KNaCuP2O7 (P21/c) by HSE06 -> theoretical minimum direct energy gap 4.36 eV
monoclinic C2H8NO5P (P21/c, monoclinic) by HSE06 -> theoretical minimum direct energy gap 6.98 eV, theoretical fundamental gap including spin–orbit effects 6.98 eV
monoclinic KFePuS3 (P21/m, monoclinic) by HSE06 -> theoretical minimum direct energy gap 1.86 eV
α-KrF2 (I4/mmm) by HSE06 -> theoretical minimum direct energy gap 5.14 eV, theoretical fundamental gap including spin–orbit effects 4.79 eV, theoretical direct band gap with SOC 5.02 eV
Li3Hf3Ta2Co5Ge5 (C2) by HSE06 -> theoretical minimum direct energy gap 1.95 eV
monoclinic NaCuO2 (C2/m, monoclinic) by HSE06 -> theoretical minimum direct energy gap 2.70 eV, calculated density 4.31 g/cm³, energy above the lowest-energy combination of other phases 36 meV/atom
triclinic BaGa2SiSe6 (P1, triclinic) by r2SCANh -> theoretical minimum direct energy gap 3.40 eV, theoretical fundamental gap including spin–orbit effects 3.18 eV, calculated density 4.82 g/cm³, energy above the lowest-energy combination of other phases 3 meV/atom [expt.: BaGa2SiSe6 (alloy, R3): band gap = 2.88 eV; BaGa2SiSe6 (trigonal, R3): band gap = 2.88 eV, density = 4.984 g/cm³ (X-ray density)]
trigonal Ra3P6O6N8 (P-3, trigonal) by HSE06 -> theoretical minimum direct energy gap 5.88 eV, theoretical fundamental gap including spin–orbit effects 5.88 eV, theoretical direct band gap with SOC 5.88 eV
tetragonal Cu3In3SiSe8 (P-4, tetragonal) by HSE06 -> theoretical minimum direct energy gap 1.43 eV, theoretical fundamental gap including spin–orbit effects 1.39 eV
C8H10N2 (P21/c) by HSE06 -> theoretical minimum direct energy gap 7.64 eV, theoretical fundamental gap including spin–orbit effects 7.59 eV
triclinic Tl2FePuO8 (P-1, triclinic) by HSE06 -> theoretical minimum direct energy gap 1.56 eV
Cs2AlRe(CN)6 (Fm-3m) by r2SCAN+rVV10 -> theoretical minimum direct energy gap 3.47 eV
orthorhombic AgPO3 (Pnma, orthorhombic) by HSE06 -> theoretical minimum direct energy gap 3.63 eV, theoretical fundamental gap including spin–orbit effects 3.60 eV
tetragonal La2Hf2O5S2 (I4/mmm, tetragonal) by HSE06 -> theoretical minimum direct energy gap 3.28 eV
C9H11NO3S (P21/m) by HSE06 -> theoretical minimum direct energy gap 3.85 eV, theoretical fundamental gap including spin–orbit effects 3.83 eV
Ag2PdO2 (Immm) by r2SCAN+D3 -> theoretical minimum direct energy gap 1.16 eV
orthorhombic SbOF3 (Cmcm, orthorhombic) by HSE06 -> theoretical minimum direct energy gap 3.66 eV, theoretical fundamental gap including spin–orbit effects 3.64 eV, theoretical direct band gap with SOC 3.67 eV
Ba4Bi2O (I4mm) by GW (G0W0@r2SCAN) -> theoretical minimum direct energy gap 1.40 eV, Z factor at the valence band edge 0.76, QP renormalization factor Z_CBM 0.77, theoretical fundamental gap including spin–orbit effects 0.88 eV, theoretical direct band gap with SOC 0.88 eV
orthorhombic SnSe (Pnma, orthorhombic) by HSE06 -> theoretical minimum direct energy gap 1.30 eV, theoretical fundamental gap including spin–orbit effects 1.01 eV, theoretical direct band gap with SOC 1.28 eV [expt.: smallest direct gap = 1.07 eV (orthorhombic (GeS-type, Pnma), single crystal, 20 K, photoreflectance), band gap = 0.9 eV (Pnma, indirect)]
SiB4CP4 (Cm) by r2SCAN+rVV10 -> theoretical minimum direct energy gap 1.29 eV
orthorhombic Sr3LaZnRuO8 (Amm2, orthorhombic) by HSE06 -> theoretical minimum direct energy gap 2.65 eV
monoclinic C4H2OS4 (P21/c, monoclinic) by HSE06 -> theoretical minimum direct energy gap 3.39 eV, theoretical fundamental gap including spin–orbit effects 3.34 eV
triclinic C4H8Li2O8 (P-1, triclinic) by HSE06 -> theoretical minimum direct energy gap 6.46 eV, theoretical fundamental gap including spin–orbit effects 6.45 eV
monoclinic C6H8Cl2O4Pb2 (P21/c, monoclinic) by HSE06 -> theoretical minimum direct energy gap 5.10 eV, theoretical fundamental gap including spin–orbit effects 4.32 eV, theoretical direct band gap with SOC 4.51 eV